First-principles data

crystal; symmetry; case; functional; remark; result; experiment
CeHCl5; C2/c; -; r2SCAN+rVV10; -; "energy above the convex hull 85 meV atom⁻¹; atomisation energy per atom 3.63 eV atom⁻¹; crystal density 2.88 g cm⁻³"; -
Sr4InSi3; Pmm2; -; r2SCAN; -; "crystal density 3.810 g cm⁻³; average nearest-neighbour interatomic distance 2.973 Å; a-axis length 4.254 Å; b lattice parameter 4.838 Å; cell length c 11.64 Å; average In-site bond length (2 nearest neighbors) 2.695 Å"; -
Rb3MgNi2F9; P-3m1, no. 164; -; r2SCAN+U; -; "n-type DOS effective mass 14 m_e; N_C (300 K) 1.3e+21 cm⁻³; spacing of the two lowest conduction bands in the spin channel of the CBM 0.06 eV; density-of-states mass m_d* for holes 45 m_e; 300 K effective density of valence-band states N_V 7.7e+21 cm⁻³; energy offset ΔE to the next same-spin valence band 0.00 eV"; -
Ta3Ru; P4/mmm, no. 123; +0.75% biaxial strain in the (001) plane; optPBE-vdW; -; average volume per atom 17 Å^3/atom; -
ZnRh2O4; Fd-3m; neutral Zn vacancy, Zn-rich; r2SCAN; -; "defect formation energy without geometry optimisation 4.25 eV; change in net magnetic moment 2 Bohr magnetons"; -
ordered NbW0.2Mo0.8; P4/mmm, no. 123; -; r2SCAN; -; "ε_2 at 0.5 eV excluding the intraband (Drude) term 51; ε_2 at 0.75 eV excluding the intraband (Drude) term 32; ε_2 at 1 eV excluding the intraband (Drude) term 27; ε_2 at 1.25 eV excluding the intraband (Drude) term 28; ε_2 at 1.5 eV excluding the intraband (Drude) term 29; ε_2 at 2 eV excluding the intraband (Drude) term 19"; -
Cs2KPa2O7; I4/mmm; -; r2SCAN; -; "hyperbolic window width 0.05 eV; mean imaginary dielectric constant ε₂ due to interband transitions at wavelengths of 800 to 2500 nm 3.6"; -
C10H8CdN6S2; Cmce, no. 64; -; r2SCAN+rVV10; -; "elastic stiffness C11 31.1 GPa; elastic stiffness C12 8.5 GPa; elastic stiffness C13 21.0 GPa; elastic stiffness C22 24.1 GPa; elastic stiffness C23 0.7 GPa; elastic stiffness C33 32.6 GPa"; -
La2CuGa; Pmmn, no. 59; -; r2SCAN; -; compression modulus 43 GPa; -
CoPt3GeSi3; Pm, no. 6; -2.4% biaxial strain in the (010) plane, other dimensions held; PBEsol; -; calculated band gap 0.0 eV; -
Ca2PdZn4Ge3; P-4m2, no. 115; -; r2SCAN; -; formation energy per atom -0.5 eV atom⁻¹; -
FrUCl6; R-3m, no. 166; -; r2SCAN+U; -; "energy above the convex hull 0.0 meV atom⁻¹; crystal density 4.02 g cm⁻³"; -
PbCo3(P2O7)2; P2_1/c, no. 14; -; r2SCAN+U; -; "m*_h,b 8.7 m_e; effective mass of holes at 4° to the c-axis 36 m_e"; -
TbFe2Si2; I4/mmm, no. 139; -; r2SCAN; -; "NN Si–Si separation 2.39 Å; nearest-neighbour bond length d(Fe–Si) 2.40 Å; nearest-neighbour bond length d(Tb–Si) 2.99 Å"; -
Ti5Nb2Mo5; C2/m; -; r2SCAN; -; "titanium 3d density of states at the Fermi energy per eV per titanium atom 0.98; niobium 4d density of states at the Fermi energy per eV per niobium atom 0.68; molybdenum 4d density of states at the Fermi energy per eV per molybdenum atom 0.69"; -
tin monotelluride (SnTe); Pnma, no. 62; +1.8% shear strain between [010] and [001]; r2SCAN+rVV10; -; "average nearest-neighbour interatomic distance 2.952 Å; shortest Sn–neighbor distance in the first coordination shell 2.952 Å; maximum first-shell bond length around tin 2.988 Å"; -
Hf3Si2; P4/mbm; -; PBEsol; -; "a-axis length 6.976 Å; cell length c 3.610 Å"; a = 6.988, c = 3.675 Å (X-ray diffraction)
Sn3Ge3Se3STe2; Cm, no. 8; -; r2SCAN50; doubtful: it includes the strain energy of another functional's geometry; mixing enthalpy with respect to Cm Sn3Ge3Se4Te2 and Cm Sn3Ge3S4Te2 -6.688 meV atom⁻¹; -
HfV6Sn4; R-3m, no. 166; -; r2SCAN; -; total DOS at the Fermi energy calculated with SOC 0.42 per eV per atom; -
Sc4Au2In5; P2/m, no. 10; -; r2SCAN; -; "NN Au–Au separation 2.79 Å; nearest-neighbour bond length d(Sc–Au) 2.80 Å; nearest-neighbour bond length d(Au–In) 2.87 Å; NN In–In separation 3.01 Å"; -
TlPb3Se4; Pm-3m, no. 221; -; r2SCAN+rVV10; -; compression modulus 53 GPa; -
beta-gallium(II) telluride; -; -; r2SCAN+D3(BJ); -; average volume per atom 30 Å^3/atom; GaTe (C2/m): volume 29.94 Å³/atom (diffraction)
MoMnSb; F-43m; -; r2SCAN; -; "ω_p 2.10 eV; root-mean-square Fermi velocity 3.93 ×10⁵ m/s; λ × ρ_0 45.9 ×10⁻¹⁶ Ω m²"; -
Rb2ZrClI3Br2; Cm; -; r2SCAN+rVV10+SOC; doubtful; CBM effective mass 1.39 m_e; -